{"compound": "Ca₈BiSbTe₄Br₂", "space_group": "No. 21", "method": "r²SCAN", "volume per atom [Å3/atom]": 32.1}
{"compound": "C15 NbCo₂", "expt.": "volume 12.95 Å³/atom (diffraction)", "method": "r2SCANh", "volume per atom [Å3/atom]": 13.1}